First-principles data

Q: What does an estimate of Ce³⁺'s light (r²SCAN+U ΔSCF and a learned potential's force constants, scaled to measurement) give for GdB2O4(OH) (P21)?
A: The estimated photon energy of 5d → 4f emission from trivalent cerium is 3.36 eV.